When TlSr2YCu2O7 (space group Pmm2) is calculated with r2SCAN, the electron effective mass m* is 1.10 mₑ.
In the lab, AsSe (P21/c) at ambient pressure shows a volume of 26.65 Å³/atom (diffraction). When AsSe (space group P2_1/c) (at 2 GPa) is calculated with PET-OMAD-S+D3(BJ) (machine-learned potential), the mean atomic volume is 21.1 Å³ per atom.